Calculated properties

A complex of Zn-site In and Zn-site In in wurtzite ZnO [P63mc] was studied in PBE0, where its complex binding energy for (In_Zn–In_Zn)^{+2} from In_Zn^{+1} + In_Zn^{+1} (isolated defects minus complex) equals -0.50 eV. AlGaAs2(100) (P-4m2) [zincblende (110)]/Na3AgO2(112) (Ibam) was studied in r²SCAN+rVV10, where its ideal work of separation equals 1.52 J/m^2, its d_min (film–substrate) equals 1.74 Å and its interface dipole barrier equals 2.41 eV. MgTi4InC2 [P-6m2] was studied in DFT-r2SCAN, where its bare plasma frequency ωpl equals 3.65 eV, its vF,rms equals 4.40 ×10⁵ m/s, its product of electrical resistivity ρ and carrier mean free path λ equals 17.2 ×10⁻¹⁶ Ω m², its minimum plasma frequency equals 1.62 eV, its max. plasma freq. equals 4.32 eV and its ρλ along the most favorable axis equals 12.5 ×10⁻¹⁶ Ω m². Within DFT-r2SCAN, CaZr(AsO4)2 [I-4m2] is found to have a main component Vzz of the EFG tensor at Ca of 2.20 ×10²¹ V/m², an electric field gradient asymmetry η at the calcium nucleus of 0.00, a Ca NQCC (absolute value) of 2.17 MHz, a frequency of the uppermost Ca NQR line of 0.465 MHz, a main component Vzz of the EFG tensor at Zr of -3.93 ×10²¹ V/m² and an electric field gradient asymmetry η at the zirconium nucleus of 0.00. Ti3NbAl3 [P63/m] was studied in DFT-r2SCAN, where its L* equals 78, its colour parameter a* equals 3, its CIELAB b* equals -2 and its CIE 1976 a,b chroma equals 4. N-type carriers in ordered Zr0.5Ti0.5O2 [P1] was studied in HSE06 + SOC (remark: The electrons are so heavy that they may hop rather than move in bands, which the calculation assumes), where its maximum power factor divided by relaxation time at 300 K equals 7.5 ×10¹⁰ W/(m K² s), its maximum power factor divided by relaxation time at 600 K equals 9.2 ×10¹⁰ W/(m K² s) and its maximum power factor divided by relaxation time at 900 K equals 10 ×10¹⁰ W/(m K² s). Within r²SCAN+U+rVV10, KCu2PdBr8 [P-1] is found to have a Cu NQCC (absolute value) of 35.5 MHz and a frequency of the uppermost Cu NQR line of 20.1 MHz. Antisite Ba on the Hf sublattice in Ba3HfF10 [Cmcm] (in the growth that favours it most) was studied in r²SCAN with HSE06 band edges, where its defect formation energy at the valence band maximum (q = -1) equals 6.24 eV and its defect formation energy at the valence band maximum (q = -2) equals 8.37 eV. α-FeSi2 on top of Si(110), with Li segregation was studied in r²SCAN with HSE06 band edges (remark: this method failed its lab check), where its Schottky barrier to the conduction band equals 0.38 eV and its Schottky barrier to the valence band equals 0.74 eV. Within DFT-r2SCAN, TiVInC [P-3m1] is found to have a product of resistivity and electron mean free path along the least favourable axis of 73.1 ×10⁻¹⁶ Ω m². Within DFT-r2SCAN, BaB2S4 [Cc] is found to have a dE_g/dP of -40.1 meV/GPa, a theoretical slope of Eg versus the natural logarithm of volume of 1.10 eV, a theoretical volume deformation potential of the minimum direct band gap of 2.22 eV and a bulk modulus of 27.5 GPa. Within DFT-r2SCAN, Na3SH [Pm-3m] is found to have an atomic volume of 17 Å³ per atom. Within r²SCAN+rVV10, olivine-type Li2ZnI4 is found to have a hole effective mass along b of 1.7 m_e, a hole effective mass along a of 1.9 m_e and a mh* (∥ c) of 3.0 m_e. Be hopping between interstitial positions in BN [F-43m] (zinc-blende, q = +2) was studied in DFT-HSE06, where its energy barrier for three-dimensional migration equals 1.94 eV. VGa [P4/mmm] was studied in DFT-r2SCAN, where its real part ε1 of the complex permittivity for 633 nm light equals 12 and its ε2 at 633 nm equals 20. Within DFT-HSE06, Ca2Ga2O5 [Ima2] is found to have a theoretical smallest direct gap of 4.02 eV. Within r²SCAN+U+rVV10, CoBr2 [P-3m1] is found to have a CBM effective mass of 13.00 m_e. Within DFT-r2SCAN, Sr2Al3Ge [Pmm2] is found to have an Im ε_inter at ħω = 3 eV of 16 and an Im ε_inter at ħω = 5 eV of 5.5. Within DFT-PBEsol, zinc-blende ZnSe [F-43m] (+1.5% uniaxial strain along [110]) is found to have an atomic volume of 22 Å³ per atom. Measurements on unstrained ZnSe (F-43m) find a volume of 22.55 Å³/atom (diffraction). Ni2O(SO4) [C2/m] was studied in r²SCAN+U, where its highest phonon frequency ω_max equals 1301 cm-1, its ωLO,max at Γ equals 1298 cm-1, its DOS-weighted average phonon frequency ωav equals 456 cm-1, its TD derived from the average phonon frequency equals 876 K, its largest gap in the phonon spectrum equals 284 cm-1 and its phonon zero-point energy EZP equals 84.9 meV atom⁻¹. Within DFT-r2SCAN, CaY2Ga6 [P6/mmm] is found to have a reflectance at 450 nm of 38 %, a reflectance at 550 nm of 45 %, a reflectance at 633 nm of 55 % and a reflectance at 650 nm of 56 %. Within r²SCAN+rVV10, Sr6IrPd [C2/m] is found to have a stiffness coefficient c11 of 42.0 GPa, a stiffness coefficient c12 of 8.8 GPa, a stiffness coefficient c13 of 14.6 GPa, a stiffness coefficient c22 of 26.0 GPa, a stiffness coefficient c23 of 9.6 GPa and a stiffness coefficient c33 of 37.4 GPa. Within DFT-HSE06, a S vacancy in Sr3TeS2 [Immm] (remark: further charges may be stable) is found to have a (+1/+2) defect level above the top of the valence band of 1.15 eV, a (+1/+2) defect level below the bottom of the conduction band of 1.49 eV, a (0/+1) defect level above the top of the valence band of 2.23 eV and a (0/+1) defect level below the bottom of the conduction band of 0.42 eV. ordered Ba1.5Ca0.5Ge [Ibam] was studied in DFT-r2SCAN, where its stiffness coefficient c11 equals 29.2 GPa, its stiffness coefficient c12 equals 18.7 GPa, its stiffness coefficient c13 equals 6.8 GPa, its stiffness coefficient c22 equals 48.4 GPa, its stiffness coefficient c23 equals 19.5 GPa and its stiffness coefficient c33 equals 41.1 GPa.